Laboratory data

Q: What volume of the unit cell has been measured for SrVF5 (P21/c, Z = 8, diffraction)?
A: 753.8 Å³, or 13.46 Å³ per atom.

Q: What volume of the unit cell has been measured for Ce2O3 (hexagonal, P-3m1, 5 atoms per cell)?
A: 80.35 Å³, or 16.07 Å³ per atom.

Task: give the experimental result for HfPd2Al (Fm-3m, 16 atoms per cell, polycrystal, powder XRD).
Answer: volume of the unit cell 259.2 Å³, or 16.20 Å³ per atom

Task: give the experimental result for Ni2MnGa (L2_1, Fm-3m, 16 atoms per cell, single crystal, X-ray diffraction).
Answer: volume of the unit cell 195.6 Å³, or 12.23 Å³ per atom

Task: give the experimental result for YB2 (P6/mmm, 3 atoms per cell, diffraction).
Answer: volume of the unit cell 35.95 Å³, or 11.98 Å³ per atom

Task: give the experimental result for LiMoAsO6 (Pna21, 36 atoms per cell, diffraction).
Answer: volume of the unit cell 409.9 Å³, or 11.39 Å³ per atom

Task: give the experimental result for KLaO2 (α-NaFeO2 type, R-3m, hexagonal axes, 12 atoms per cell, X-ray powder diffraction).
Answer: volume of the unit cell 221.8 Å³, or 18.49 Å³ per atom

Task: give the experimental result for KB6H2OF6 (P21/c, 64 atoms per cell, 110 K, diffraction).
Answer: volume of the unit cell 735.8 Å³, or 11.50 Å³ per atom

Task: give the experimental result for RbZnF3 (P63/mmc, 30 atoms per cell, diffraction).
Answer: volume of the unit cell 435.1 Å³, or 14.50 Å³ per atom

Q: What volume of the unit cell has been measured for SrIn6Cu7 (Pnnm, 112 atoms per cell, diffraction)?
A: 2024 Å³, or 18.07 Å³ per atom.

Q: What volume of the unit cell has been measured for Na2S (fluorite, Fm-3m, 12 atoms per cell, X-ray diffraction)?
A: 278.4 Å³, or 23.20 Å³ per atom.

Task: give the experimental result for SiC (3C, F-43m, Z = 4, 298 K).
Answer: volume of the unit cell 82.88 Å³, or 10.36 Å³ per atom

Q: What volume of the unit cell has been measured for NbC (NaCl type, Fm-3m, Z = 4, powder, 301 K, X-ray diffraction)?
A: 89.37 Å³, or 11.17 Å³ per atom.

Q: What volume of the unit cell has been measured for SrMoO3 (cubic perovskite, Pm-3m, 5 atoms per cell, X-ray powder diffraction)?
A: 62.85 Å³, or 12.57 Å³ per atom.

Q: What volume of the unit cell has been measured for ThZr2F12 (C2/m, 60 atoms per cell, 293 K, diffraction)?
A: 815.2 Å³, or 13.59 Å³ per atom.

Task: give the experimental result for Cu9Al4 (γ2, cubic, P-43m, Z = 4).
Answer: volume of the unit cell 659.2 Å³, or 12.68 Å³ per atom

Q: What volume of the unit cell has been measured for RbBe2P3O10 (C2/c, Z = 4, diffraction)?
A: 838.9 Å³, or 13.11 Å³ per atom.

Task: give the experimental result for MgV2O4 (spinel, Fd-3m, 56 atoms per cell).
Answer: volume of the unit cell 592.7 Å³, or 10.58 Å³ per atom

Task: give the experimental result for CeMg3 (DO3 type, Fm-3m, Z = 4).
Answer: volume of the unit cell 412.5 Å³, or 25.78 Å³ per atom

Q: What volume of the unit cell has been measured for Na3PS4 (tetragonal, P-421c, 16 atoms per cell, diffraction)?
A: 342 Å³, or 21.37 Å³ per atom.

Q: What volume of the unit cell has been measured for Li3GaN2 (cubic, Ia-3, Z = 16)?
A: 888.3 Å³, or 9.25 Å³ per atom.

Task: give the experimental result for Mg(BiO3)2 (P42/mnm, 18 atoms per cell, powder).
Answer: volume of the unit cell 226.4 Å³, or 12.58 Å³ per atom

Task: give the experimental result for Ba2MgP2O8 (P21/c, Z = 4, 293 K, diffraction).
Answer: volume of the unit cell 755.2 Å³, or 14.52 Å³ per atom

Task: give the experimental result for Eu2Au6Al3 (R-3c, hexagonal axes, 66 atoms per cell, single crystal, powder and single-crystal X-ray diffraction).
Answer: volume of the unit cell 1324 Å³, or 20.06 Å³ per atom